Crystal, Space group, Case, Functional, Remark, Result, experiment
Ba4Sn3O10, I4/mmm, "Sn on Ba's site, site 4e at 0 0 0.3", HSE, further charges may be stable, (0/2+) defect level above the top of the valence band 2.04 eV; (0/2+) defect level below the bottom of the conduction band 1.09 eV, -
CsNdS4, P4/nbm, -, r²SCAN+rVV10, -, volume 26.6 A^3/atom, -
VPtAl2, P4/mmm, -, r²SCAN, -, average V Bader charge 0.49 e; average Pt Bader charge -3.04 e; average Al Bader charge 1.28 e, -
K₂Au₂ZrTe₄, "C2, no. 5", -, GGA-PBEsol, doubtful: the gap is so narrow that the bands may be inverted, harmonic average of the effective mass of holes over crystal directions 0.459 m_0, -
Sr₂Si₅N₈, "Pmn2₁, no. 31", -, "an estimate of Ce³⁺'s light (PBEsol ΔSCF and a learned potential's force constants, scaled to measurement)", -, predicted energy of the 5d–4f luminescence of Ce³⁺ 2.57 eV, -
La₂Au₄Zn₃Al, "P4̄m2, no. 115", -, r²SCAN, -, interband ε2 at 3 eV 5.7; interband ε2 at 5 eV 8.0, -
MgSO₄, "Pnma, no. 62", -, r²SCAN shifted to the HSE06 gap, -, refractive index at 589 nm for light polarized along a 1.59; b-axis refractive index at 589 nm 1.57; refractive index along the c axis at 589 nm 1.59, MgSO4 (phase not stated): refractive index 1.56 (293 K); MgSO4 (rhombic): refractive index 1.56 (at 589 nm)
LiVAs, P4/nmm, -, GGA-PBEsol, -, net spin moment 0.00 Bohr magnetons per atom, -
ZrW₂MoSe₈, "Pmm2, no. 25", -, rev-vdW-DF2, -, volume 21.5 A^3/atom, -
Y₆Ru₅Au, "Immm, no. 71", -, r²SCAN, -, elastic tensor component C44 41.9 GPa; elastic tensor component C55 63.2 GPa; elastic tensor component C66 40.5 GPa, -
Ti₄TaC₅, "I4/m, no. 87", -, HSEsol+SOC, -, average DOS within approximately ±0.2 eV of the Fermi level 0.153 states/eV per atom, -
TiMnRu₂, "Fm3̄m, no. 225", -, r²SCAN, "metallic, and in good metals electrons carry most of the heat", Pugh's ratio B/G 2.02; longitudinal acoustic velocity 6.24 km s⁻¹; transverse sound velocity 3.41 km s⁻¹; Debye sound velocity vD 3.80 km s⁻¹; Debye temperature 470 K; minimum lattice contribution to the thermal conductivity 1.3 W/m-K, -
amorphous 66.7In₂O₃–33.3SiO₂ (mol%), -, -, r²SCAN+rVV10, a learned potential made the glass, specific heat capacity in the harmonic approximation at 500 K 0.465 J g⁻¹ K⁻¹; specific heat capacity in the harmonic approximation at 600 K 0.482 J g⁻¹ K⁻¹, -
TbMo₂Fe₁₀, "Immm, no. 71", -, r²SCAN, -, incompressibility 159 GPa, -
Ca5Sn2As6, Pbam, 119Sn Mössbauer spectrum, r²SCAN+rVV10, -, Sn isomer shift relative to CaSnO₃ or SnO₂ 1.72 mm/s; ΔEQ(Sn) 0.44 mm/s; Sn-site Vzz -5.29 ×10²¹ V/m²; asymmetry parameter of the electric field gradient at Sn 0.08, -
ZrPtSe2Te2, P3m1, "neutral Zr vacancy (next to 6 Se), 36-atom cell, from the pure elements", r²SCAN+rVV10, -, formation energy E_f 6.64 eV, -
Sc₆Zn₆In₂Sn, "C2/m, no. 12", -, SevenNet-l3i5 (machine-learned potential), -, wavenumber of the lowest-lying optical phonon at the Brillouin zone centre (negative if imaginary) 38.89 1/cm, -
Hf2FeCo, Fm-3m, -, r²SCAN, -, interband ε2 at 0.5 eV 38; interband ε2 at 0.75 eV 15; interband ε2 at 1 eV 15; interband ε2 at 1.25 eV 12; interband ε2 at 1.5 eV 13; interband ε2 at 2 eV 18, -
Ca₂YAu₃, "Cmmm, no. 65", -, r²SCAN, -, interband ε2 at 3 eV 6.8; interband ε2 at 5 eV 5.8, -
ZnBeTe2, P-4m2, -, r²SCAN, signs depend on the cell's orientation, d31 coefficient for second-harmonic generation -23.1 pm/V, -
Y3Ru2Sn, P4/mmm, -, r²SCAN, -, bare intraband plasma frequency ħω_p 4.82 eV; smallest principal value of unscreened ħω_p 4.33 eV; lowest plasmon energy ħω_pl 12.60 eV; LSPR quality factor −ε′/ε″ (λ = 633 nm) 0.12; solar energy absorption of an opaque layer 43 %; visible light transmittance of a 10 nm film 29 %, -
Ir/GaP(001) contact, -, -, r²SCAN with HSE06 band edges, this method failed a lab check: a barrier's change between two contacts on one III–V crystal; this method failed a lab check: a barrier's change between two nitrides or other such compounds on Si or Ge, n-type Schottky barrier height 0.983 eV; p-type Schottky barrier height 1.25 eV, -
Sc2O2(SeO3), P-1, -, r²SCAN+rVV10, -, incompressibility 54 GPa, -
SnHgSe₂, "R3m, no. 160", "two-dimensional crystal, 2 layers thick", r²SCAN+D3(BJ), -, cleavage energy 0.38 J/m2, -